DFT results

Within a learned potential, harmonic, on a structure that the potential relaxed and DFT didn't, tetragonal Hf<sub>2</sub>Si in I4/mcm is found to have a ratio of the lowest phonon gap's upper edge to its lower (1 if there is no gap) by a learned potential of 1.61, a zero-point energy by a learned potential of 35.0 meV per atom and a vibrational entropy at 298 K by a learned potential of 95.1 J/(mol K).
Within r²SCAN, tetragonal Cr<sub>4</sub>N in I4<sub>1</sub>md is found to have an energy above hull of 171 meV/atom, a cohesive energy of 3.92 eV/atom, a states at Fermi level of 0.45 per eV per atom, an unenhanced Sommerfeld coefficient of 5.25 mJ/(mol K²) and a density of 6.09 g/cm³.
triclinic Y<sub>3</sub>SbO<sub>7</sub> in P-1 was studied in r²SCAN, where its isochoric heat capacity (50 K) equals 28 J/(mol K), its isochoric heat capacity (100 K) equals 86 J/(mol K), its isochoric heat capacity (200 K) equals 169 J/(mol K), its isochoric heat capacity (298 K) equals 213 J/(mol K), its isochoric heat capacity (600 K) equals 255 J/(mol K) and its isochoric heat capacity (1000 K) equals 267 J/(mol K).
Ag4Al in Immm was studied in r²SCAN, where its lowest optical phonon at the zone centre (negative if imaginary) equals 57.82 cm⁻¹, its mean linear thermal expansion coefficient at 300 K equals 18.79 10⁻⁶/K, its mean Grüneisen parameter at 300 K equals 2.539, its heat capacity at constant pressure at 300 K equals 126.55 J/(mol K) and its entropy at 298.15 K equals 202.30 J/(mol K).
Within r²SCAN, tetragonal PtCu<sub>3</sub> in I4/mmm is found to have an energy above hull of 16 meV/atom, a cohesive energy of 4.48 eV/atom, a states at Fermi level of 0.31 per eV per atom, an unenhanced Sommerfeld coefficient of 2.88 mJ/(mol K²), a density of 12.78 g/cm³ and a formation energy with spin-orbit coupling of -0.131 eV/atom. As measured, PtCu3 (Pm-3m) has a formation enthalpy of -43.19 kJ/mol (powder, direct synthesis calorimetry).
Within r²SCAN, quasi-harmonic to first order, at constant pressure, with the electrons' part, if any, hexagonal NiSn in P6<sub>3</sub>/mmc is found to have a heat capacity at constant pressure at 300 K by r2SCAN of 49.0 J/(mol K).
tetragonal SrAg<sub>6</sub>In<sub>2</sub> in P4/mmm was studied in r²SCAN, where its energy above hull equals 55 meV/atom, its cohesive energy equals 2.80 eV/atom, its states at Fermi level equals 0.38 per eV per atom, its unenhanced Sommerfeld coefficient equals 8.01 mJ/(mol K²) and its density equals 8.09 g/cm³.
Within GGA-PBEsol, cubic Au<sub>3</sub>TaS<sub>4</sub> in P-43m is found to have a lowest optical phonon at the zone centre (negative if imaginary) of 29.22 cm⁻¹, a mean linear thermal expansion coefficient at 300 K of 10.32 10⁻⁶/K, a mean Grüneisen parameter at 300 K of 0.849, a heat capacity at constant pressure at 300 K of 185.28 J/(mol K), an entropy at 298.15 K of 311.84 J/(mol K) and a birefringence (extraordinary less ordinary index) of 0.000.
olivine-type NaHoGeO<sub>4</sub> was studied in r²SCAN, quasi-harmonic to first order, at constant pressure, with the electrons' part, if any, where its heat capacity at constant pressure at 300 K by r2SCAN equals 137.2 J/(mol K).
Within r²SCAN, type-a KCuF<sub>3</sub> is found to have an isochoric heat capacity (50 K) of 28.0 J/(mol K), an isochoric heat capacity (100 K) of 66.0 J/(mol K), an isochoric heat capacity (200 K) of 99.0 J/(mol K), an isochoric heat capacity (298 K) of 111.0 J/(mol K), an isochoric heat capacity (600 K) of 121.0 J/(mol K) and an isochoric heat capacity (1000 K) of 123.5 J/(mol K).
Within r²SCAN, trigonal TlPt<sub>2</sub>S<sub>3</sub> in P-3m1 is found to have a vibrational entropy (50 K) of 40.2 J/(mol K), a vibrational entropy (100 K) of 85.2 J/(mol K), a vibrational entropy (200 K) of 157.2 J/(mol K), a vibrational entropy (298 K) of 208.8 J/(mol K), a vibrational entropy (600 K) of 307.8 J/(mol K) and a vibrational entropy (1000 K) of 382.8 J/(mol K).
tetragonal BaIrCuGa<sub>2</sub> in P4/mmm was studied in r²SCAN, where its energy above hull equals 75 meV/atom, its cohesive energy equals 4.17 eV/atom, its states at Fermi level equals 0.30 per eV per atom, its unenhanced Sommerfeld coefficient equals 3.50 mJ/(mol K²), its density equals 7.77 g/cm³ and its formation energy with spin-orbit coupling equals -0.420 eV/atom.
Within r²SCAN, ZnGa3Al12 in P4/mmm is found to have an energy above hull of 51 meV/atom, a cohesive energy of 3.27 eV/atom, a states at Fermi level of 0.35 per eV per atom, an unenhanced Sommerfeld coefficient of 13.3 mJ/(mol K²) and a density of 3.88 g/cm³.
Within r²SCAN+U, Ac3Cu2RuO9 in C2/m is found to have an energy above hull of 14 meV/atom, a states at Fermi level of 0.05 per eV per atom, an unenhanced Sommerfeld coefficient of 1.8 mJ/(mol K²), a density of 9.07 g/cm³ and a formation energy with spin-orbit coupling of -2.408 eV/atom.
L12 TiAl<sub>3</sub> was studied in PET-OMAD-S (machine-learned potential), where its mean linear thermal expansion coefficient at 300 K equals 10.67 10⁻⁶/K, its mean Grüneisen parameter at 300 K equals 1.307, its heat capacity at constant pressure at 300 K equals 89.88 J/(mol K) and its entropy at 298.15 K equals 94.60 J/(mol K). In experiments on TiAl3 (I4/mmm), the linear thermal expansion coefficient is 13.5 10⁻⁶/K. In experiments on TiAl3 (γ, I4/mmm), the standard entropy is 94.6 J/(mol K) (298 K). In experiments on TiAl3 (I4/mmm), the heat capacity is 90.48 J/(mol K) (powder, 298.15 K, adiabatic calorimetry).
GaN in Cmc21 was studied in r²SCAN, where its mean linear thermal expansion coefficient at 300 K equals 3.499 10⁻⁶/K, its mean Grüneisen parameter at 300 K equals 0.808, its heat capacity at constant pressure at 300 K equals 35.14 J/(mol K) and its entropy at 298.15 K equals 32.08 J/(mol K). In experiments on GaN (P63mc), the heat capacity is 35.4 J/(mol K) (single crystal, 298 K, DSC) and the standard entropy is 36.4 J/(mol K) (at 298 K, by low-temperature heat-capacity calorimetry). In experiments on GaN (hexagonal, P63mc), the linear thermal expansion coefficient is 5.59 10⁻⁶/K.
Within r²SCAN, BaMgP2O7 in P21/c is found to have a vibrational entropy (50 K) of 16 J/(mol K), a vibrational entropy (100 K) of 55 J/(mol K), a vibrational entropy (200 K) of 131 J/(mol K), a vibrational entropy (298 K) of 196 J/(mol K), a vibrational entropy (600 K) of 344 J/(mol K) and a vibrational entropy (1000 K) of 472 J/(mol K).
Mg2Rh3O8 in C2/m was studied in r²SCAN, where its isochoric heat capacity (50 K) equals 23 J/(mol K), its isochoric heat capacity (100 K) equals 78 J/(mol K), its isochoric heat capacity (200 K) equals 183 J/(mol K), its isochoric heat capacity (298 K) equals 242 J/(mol K), its isochoric heat capacity (600 K) equals 299 J/(mol K) and its isochoric heat capacity (1000 K) equals 315 J/(mol K).
Within r²SCAN, tetragonal Pd<sub>9</sub>Pt<sub>2</sub>Ag in P4/mmm is found to have an energy above hull of 15 meV/atom, a cohesive energy of 4.28 eV/atom, a states at Fermi level of 1.37 per eV per atom, an unenhanced Sommerfeld coefficient of 38.6 mJ/(mol K²), a density of 13.29 g/cm³ and a formation energy with spin-orbit coupling of -0.023 eV/atom.
orthorhombic AlO(OH) in Pmn2<sub>1</sub> was studied in r²SCAN, where its isochoric heat capacity (50 K) equals 1.2 J/(mol K), its isochoric heat capacity (100 K) equals 8.8 J/(mol K), its isochoric heat capacity (200 K) equals 33.6 J/(mol K), its isochoric heat capacity (298 K) equals 50.8 J/(mol K), its isochoric heat capacity (600 K) equals 75.2 J/(mol K) and its isochoric heat capacity (1000 K) equals 87.2 J/(mol K). Experimentally, Al2O3(H2O) (diaspore, Pnma) has a heat capacity of 25.22 cal/(mol K) (298 K).
MgSnN2 in I-42d was studied in GGA-PBEsol, where its lowest optical phonon at the zone centre (negative if imaginary) equals 161.9 cm⁻¹, its mean linear thermal expansion coefficient at 300 K equals 4.367 10⁻⁶/K, its mean Grüneisen parameter at 300 K equals 0.767, its heat capacity at constant pressure at 300 K equals 74.12 J/(mol K) and its entropy at 298.15 K equals 71.28 J/(mol K).
CdZr4(PO4)6 in R-3 was studied in r²SCAN, where its isochoric heat capacity (50 K) equals 105 J/(mol K), its isochoric heat capacity (100 K) equals 248 J/(mol K), its isochoric heat capacity (200 K) equals 452 J/(mol K), its isochoric heat capacity (298 K) equals 574 J/(mol K), its isochoric heat capacity (600 K) equals 752 J/(mol K) and its isochoric heat capacity (1000 K) equals 822 J/(mol K).
low-cristobalite AlPO<sub>4</sub> in C222<sub>1</sub> was studied in r²SCAN, where its vibrational entropy (50 K) equals 9.6 J/(mol K), its vibrational entropy (100 K) equals 26.4 J/(mol K), its vibrational entropy (200 K) equals 61.8 J/(mol K), its vibrational entropy (298 K) equals 93.0 J/(mol K), its vibrational entropy (600 K) equals 169.2 J/(mol K) and its vibrational entropy (1000 K) equals 237.0 J/(mol K). Experiment gives AlPO4 (berlinite, P3121) a standard entropy of 90.8 J/(mol K) (298.15 K).
Within a learned potential, harmonic, at constant volume, without any electrons' part, on a structure that the potential relaxed and DFT didn't, GdZn3N16H32SeCl7 in Pm is found to have a harmonic heat capacity at 298 K by a learned potential of 678 J/(mol K).